O28 P8 Si1 Th3 in P1, triclinic by r²SCAN -> average volume per atom 14 A^3/atom
Ag5 Ba2 La1 S6 in C2/m, monoclinic by r²SCAN -> average volume per atom 24 A^3/atom; vs experiment: volume 23.47 Å³/atom (diffraction)
RbNiCrF6 in Imma by PBE -> average volume per atom 15 A^3/atom
BiPtS in C2/c by r2SCAN+rVV10 -> average volume per atom 24 A^3/atom
NaRh(CN)2 in Cm by r²SCAN -> average volume per atom 16 A^3/atom
Ag2 La1 in Imma, orthorhombic by r²SCAN -> average volume per atom 24 A^3/atom
CaTa3H6 in P-4m2 by r²SCAN -> average volume per atom 10 A^3/atom
frankdicksonite (barium difluoride) by PBE -> average volume per atom 21 A^3/atom; vs experiment: volume 19.86 Å³/atom (diffraction)
Cr1 Na1 O4 Si1 in Imma, orthorhombic by r2SCAN+U -> average volume per atom 10 A^3/atom
cubic elpasolite cesium sodium yttrium fluoride by PET-OMAD-S (machine-learned potential) -> average volume per atom 18 A^3/atom
Al2 As2 In1 P1 in P3m1, trigonal by PET-OMat-S (machine-learned potential) -> average volume per atom 24 A^3/atom
Ba2 Cr2 N5 in I213, cubic by r²SCAN -> average volume per atom 17 A^3/atom
As3 Be2 Li2 Lu1 in R-3m, rhombohedral by r2SCAN+rVV10 -> average volume per atom 16 A^3/atom
antifluorite dilithium selenide in Fm-3m, cubic, +1% (001) biaxial strain by LDA -> average volume per atom 17 A^3/atom; vs experiment: unstrained Li2Se (Fm-3m): volume 18.05 Å³/atom (diffraction)
dolomite-type CdMgC2O6 in R-3 by PET-OMAD-S (machine-learned potential) -> average volume per atom 10 A^3/atom; vs experiment: volume 10.30 Å³/atom (diffraction)
Ca2 Hf1 O6 Zr1 in P4mm, tetragonal by MACE-MPA-0 (machine-learned potential) -> average volume per atom 14 A^3/atom